Calculated properties

Calculations on Ca3MoO6 (space group R-3) with r2SCAN, quasi-harmonic to first order, at constant pressure, with the electrons' part, if any yield a r2SCAN-calculated heat capacity Cp at 300 K of 198 J/(mol K).
Calculations on SbSiTe3 (space group R-3) with r2SCAN+rVV10, quasi-harmonic to first order, at constant pressure, with the electrons' part, if any yield a r2SCAN-calculated heat capacity Cp at 300 K of 118.5 J/(mol K).
When NiSb (P63/mmc) is measured, the heat capacity is 49.7 J/(mol K) (B8, 298 K). With r2SCAN, quasi-harmonic to first order, at constant pressure, with the electrons' part, if any, we obtain for breithauptite (NiSb) a r2SCAN-calculated heat capacity Cp at 300 K of 49.4 J/(mol K).
With r2SCAN, quasi-harmonic to first order, at constant pressure, with the electrons' part, if any, we obtain for Si3PON5 (space group P1) a r2SCAN-calculated heat capacity Cp at 300 K of 134 J/(mol K).
With r2SCAN+rVV10, quasi-harmonic to first order, at constant pressure, with the electrons' part, if any, we obtain for Nb3SeS3 (space group P63/m) a r2SCAN-calculated heat capacity Cp at 300 K of 158.9 J/(mol K).
Calculations on CdSb2O6 (space group P-31m) with r2SCAN, quasi-harmonic to first order, at constant pressure, with the electrons' part, if any yield a r2SCAN-calculated heat capacity Cp at 300 K of 167.4 J/(mol K).
Experimentally, Mg2SiO4 (Fd-3m) has a heat capacity of 114.7 J/(mol K) (301 K, thermal relaxation calorimetry). With r2SCAN, quasi-harmonic to first order, at constant pressure, with the electrons' part, if any, we obtain for Mg2SiO4 (space group Fd-3m) a r2SCAN-calculated heat capacity Cp at 300 K of 116.2 J/(mol K).
In the lab, Be2SiO4 (R-3) shows a heat capacity of 95.62 J/(mol K) (298.15 K, evaluated compilation). With r2SCAN, quasi-harmonic to first order, at constant pressure, with the electrons' part, if any, we obtain for Be$_2$SiO$_4$ (space group Pmn2$_1$, No. 31) a r2SCAN-calculated heat capacity Cp at 300 K of 97.3 J/(mol K).
With r2SCAN, quasi-harmonic to first order, at constant pressure, with the electrons' part, if any, we obtain for Ca$_2$HfO$_4$ (space group Pbca, No. 61) a r2SCAN-calculated heat capacity Cp at 300 K of 142.8 J/(mol K).
Calculations on PdHg (space group P6$_3$/mmc, No. 194) with r2SCAN, quasi-harmonic to first order, at constant pressure, with the electrons' part, if any yield a r2SCAN-calculated heat capacity Cp at 300 K of 51.8 J/(mol K).
Experiment gives Zn2SiO4 (willemite, R-3) a heat capacity of 123.3 J/(mol K) (298 K). Calculations on Zn$_2$SiO$_4$ phase II with r2SCAN, quasi-harmonic to first order, at constant pressure, with the electrons' part, if any yield a r2SCAN-calculated heat capacity Cp at 300 K of 123.2 J/(mol K).
With r2SCAN, quasi-harmonic to first order, at constant pressure, with the electrons' part, if any, we obtain for MoRhP (space group Pnma, No. 62) a r2SCAN-calculated heat capacity Cp at 300 K of 67.8 J/(mol K).
Calculations on double perovskite NaLa$_2$TaO$_6$ with r2SCAN, quasi-harmonic to first order, at constant pressure, with the electrons' part, if any yield a r2SCAN-calculated heat capacity Cp at 300 K of 207 J/(mol K).
Calculations on Ca$_2$Ir$_2$Si$_2$B (space group C2/m, No. 12) with r2SCAN, quasi-harmonic to first order, at constant pressure, with the electrons' part, if any yield a r2SCAN-calculated heat capacity Cp at 300 K of 152.6 J/(mol K).
Calculations on Ti$_2$TaC$_3$ (space group Immm, No. 71) with r2SCAN, quasi-harmonic to first order, at constant pressure, with the electrons' part, if any yield a r2SCAN-calculated heat capacity Cp at 300 K of 107.4 J/(mol K).
With r2SCAN, quasi-harmonic to first order, at constant pressure, with the electrons' part, if any, we obtain for Mn$_2$GeAs$_3$ (space group Imm2, No. 44) a r2SCAN-calculated heat capacity Cp at 300 K of 142.2 J/(mol K).
With r2SCAN, quasi-harmonic to first order, at constant pressure, with the electrons' part, if any, we obtain for Zn$_6$Mn$_5$Ge$_3$N$_{14}$ (space group P3, No. 143) a r2SCAN-calculated heat capacity Cp at 300 K of 538 J/(mol K).
Calculations on SrLa$_2$W$_2$ReN$_9$ (space group P3c1, No. 158) with r2SCAN, quasi-harmonic to first order, at constant pressure, with the electrons' part, if any yield a r2SCAN-calculated heat capacity Cp at 300 K of 288 J/(mol K).
Calculations on rock-salt YS (space group Fm$\bar{3}$m, No. 225) with r2SCAN+rVV10, quasi-harmonic to first order, at constant pressure, with the electrons' part, if any yield a r2SCAN-calculated heat capacity Cp at 300 K of 47.2 J/(mol K).
With r2SCAN, quasi-harmonic to first order, at constant pressure, with the electrons' part, if any, we obtain for SmPdSb2 (space group P4/nmm) a r2SCAN-calculated heat capacity Cp at 300 K of 101.6 J/(mol K).
Calculations on Ta$_4$Rh$_2$C (space group Fd$\bar{3}$m, No. 227) with r2SCAN, quasi-harmonic to first order, at constant pressure, with the electrons' part, if any yield a r2SCAN-calculated heat capacity Cp at 300 K of 163.8 J/(mol K).
With r2SCAN, quasi-harmonic to first order, at constant pressure, with the electrons' part, if any, we obtain for Ni$_3$Sb (space group Pm$\bar{3}$m, No. 221) a r2SCAN-calculated heat capacity Cp at 300 K of 100.0 J/(mol K).
With r2SCAN, quasi-harmonic to first order, at constant pressure, with the electrons' part, if any, we obtain for alpha-La$_2$WO$_6$ a r2SCAN-calculated heat capacity Cp at 300 K of 179.1 J/(mol K).
With r2SCAN, quasi-harmonic to first order, at constant pressure, with the electrons' part, if any, we obtain for AlSi$_2$As (space group P3m1, No. 156) a r2SCAN-calculated heat capacity Cp at 300 K of 84.4 J/(mol K).